Crystal, Space group, System, Method, Result, expt.
L12 ErAl₃, -, -, r2SCAN, bulk modulus K 86 GPa, -
Ba₂CaPt₂, No. 71, -, r2SCAN, real part of the dielectric function at 633 nm -0.83; Im(ε) at 633 nm 11, -
La₄Zn₈In₃Ga, No. 42, -, r2SCAN, cell volume per atom 21.9 Å^3/atom, -
Ti₃RuCoCu, No. 139, ε_biax = -0.75% in the (001) plane, r2SCAN, net magnetic moment μ 0.09 μB per atom, -
Fe₂NiP, No. 82, -, r2SCAN, Vzz(Ni) -3.20 ×10²¹ V/m²; η of the EFG at Ni 0.26; size of the Ni NMR quadrupolar coupling CQ 12.5 MHz; highest pure quadrupole resonance frequency of nickel 6.34 MHz; Vzz(P) 1.40 ×10²¹ V/m²; η of the EFG at P 0.66, -
WSe₂, No. 194, -, HSE06+D3, cell volume per atom 18.9 Å^3/atom, volume = 20.26 Å³/atom (diffraction)
Mo₂InC, No. 187, -, PBEsol, cell volume per atom 14.1 Å^3/atom, -
SrLa, No. 187, -, PET-OMat-S (machine-learned potential), arithmetic mean of the Voigt and Reuss shear moduli 7.81 GPa; Young's modulus (Voigt–Reuss–Hill average) 20.27 GPa; single-crystal elastic constant C11 27.81 GPa; single-crystal elastic constant C12 15.93 GPa; single-crystal elastic constant C13 7.59 GPa; single-crystal elastic constant C33 32.37 GPa, -